DFT results

| Compound | Symmetry | System | Method | Remark | Result | lab value |
|---|---|---|---|---|---|---|
| Na2CrO4 | Cmcm | - | r2SCAN meta-GGA | - | density 2.84 g/cm³; energy above competing phases -134 meV/atom; cohesive energy 4.49 eV/atom | density 2.723 g/cm³ (orthorhombic, 298 K), cohesive energy 2950.1 kJ/mol (enthalpy of atomisation at 298.15 K) |
| orthorhombic LiPbBr3 | Cmcm | - | r2SCAN meta-GGA | - | density 5.65 g/cm³; energy above competing phases 8 meV/atom; cohesive energy 3.01 eV/atom | - |
| body-centered tetragonal indium | - | +2.4% axial strain in the [100] direction | DFT (PBEsol) | doubtful | resistivity at 300 K 8.1 μΩ cm | unstrained In (I4/mmm): resistivity 8.4 μΩ cm (273 K, pure, annealed) |
| hexagonal V2PtN | P63/mmc | - | r2SCAN meta-GGA | - | shear modulus 116 GPa; Young's modulus 299 GPa | - |
| orthorhombic Ca2Pd2Zn | Immm | - | DFT (PBE) | - | volume 21.8 Å³ per atom | - |
| CdPbSe2 | P-4m2 | - | MS2 | - | hole mass (harmonic mean over directions) 0.679 m_e | - |
| Li3Ge2 | P4/mbm | - | DFT (PBEsol) | - | formation energy -0.29 eV per atom | - |
| tetragonal ZrVC2 | P4/mmm | - | DFT (PBEsol) | - | volume 10.8 Å³ per atom | - |
| tetragonal TiWRuCu | P4mm | - | PET-OMAD-S (machine-learned potential) | - | lowest optical phonon at the zone centre (negative if imaginary) 159.7 cm⁻¹ | - |
| rhombohedral Zn2FeTaO6 | R3 | - | r2SCAN+U | - | density 7.21 g/cm³; energy above competing phases 36 meV/atom | - |
| TiP-type ZrAs | P63/mmc | +2.4% biaxial strain in the (0001) plane | MACE-MPA-0 (machine-learned potential) | - | volume 21.1 Å³ per atom | unstrained ZrAs (P63/mmc): volume 20.16 Å³/atom (diffraction) |
| trigonal sodium lanthanum sulfide | P-3m1 | - | r2SCAN meta-GGA | - | formation energy -2.10 eV per atom | - |